Measured properties

Experiments find that H9C4NO (P21/c, Z = 4, 150 K, diffraction) has a cell volume of 522.6 Å³. Experiments find that TbInAu2 (Fm-3m, Z = 4, diffraction) has a cell volume of 330.4 Å³. Experiments find that ZrPd2 (MoSi2 type, I4/mmm, Z = 2) has a cell volume of 101.5 Å³. Experiments find that Li2CdPb (F-43m, Z = 4, diffraction) has a cell volume of 319.6 Å³. Experiment gives RbTeAu (P63/mmc, Z = 2, diffraction) a cell volume of 196.8 Å³. Experiments find that ZrTe2 (P-3m1, 3 atoms per cell) has a cell volume of 89.28 Å³. Experiment gives BaAg6O4 (Pnna, 44 atoms per cell, diffraction) a cell volume of 765.4 Å³. Experiments find that CuIr2S4 (I41/amd, 28 atoms per cell, 10 K, diffraction) has a cell volume of 472.4 Å³. Experiments find that Tl4HgI6 (P4nc, Z = 2, diffraction) has a cell volume of 819 Å³. Experiments find that H8C5N2O2 (Pnma, Z = 4, 150 K, diffraction) has a cell volume of 623.7 Å³. Experiments find that SiC (6H, P63mc, Z = 6) has a cell volume of 124.1 Å³. Experiments find that Nd2Mn3Cu9As7 (P-6, 21 atoms per cell, 173 K, diffraction) has a cell volume of 337.1 Å³. Experiment gives C2H6PONSCl2 (P-1, Z = 2, 143 K, diffraction) a cell volume of 371.5 Å³. Experiments find that LaNb2CoClO7 (P4/mmm, 12 atoms per cell, 295 K, powder X-ray diffraction) has a cell volume of 177.6 Å³. Experiment gives CdFe2O4 (Fd-3m, Z = 8, powder, diffraction) a cell volume of 660.5 Å³. Experiment gives Cu3SbSe4 (tetragonal permingeatite, I-42m, Z = 2, ceramic, XRD) a cell volume of 358.8 Å³. Experiments find that H3C3NO (P21/c, Z = 8, 296 K, diffraction) has a cell volume of 593.8 Å³. Experiments find that C6H10BO2N3F4 (P21, Z = 2, 293 K, diffraction) has a cell volume of 465.9 Å³. Experiments find that MoAl12 (body-centred cubic, Im-3, 26 atoms per cell) has a cell volume of 434.7 Å³. Experiments find that AgI (wurtzite, P63mc, 4 atoms per cell, 298 K) has a cell volume of 137.8 Å³. Experiments find that CsDySiS4 (P212121, Z = 4, powder XRD refinement) has a cell volume of 743.8 Å³. Experiments find that Ti3O5 (P2/c, 32 atoms per cell, 150 K, diffraction) has a cell volume of 343.1 Å³. Experiment gives Al2O3 (trigonal, R-3c, hexagonal axes, Z = 6, 300 K) a cell volume of 254.8 Å³. Experiments find that Co21U2B6 (Cr23C6 type (tau), Fm-3m, 116 atoms per cell) has a cell volume of 1198 Å³. Experiments find that Lu6Ni2Sn (Immm, 36 atoms per cell, diffraction) has a cell volume of 823.6 Å³. Experiments find that Pr2Au5F21 (P41212, Z = 4, diffraction) has a cell volume of 1784 Å³. Experiment gives AgTe3 (R3m, hexagonal axes, 12 atoms per cell, diffraction) a cell volume of 341.2 Å³. Experiment gives EuO (fcc, Fm-3m, Z = 4, 298 K) a cell volume of 136 Å³. Experiment gives CuAlO2 (R-3m, hexagonal axes, 12 atoms per cell, 295 K, powder X-ray diffraction) a cell volume of 119.7 Å³. Experiments find that CaZrAl9BO18 (P63, Z = 2, diffraction) has a cell volume of 557.3 Å³. Experiment gives Al2Cu (θ', I4/mmm, 6 atoms per cell, metastable precipitate in Al matrix) a cell volume of 94.67 Å³. Experiments find that Mg2Cu6Al5 (D8c, Pm-3, Z = 3) has a cell volume of 573.9 Å³.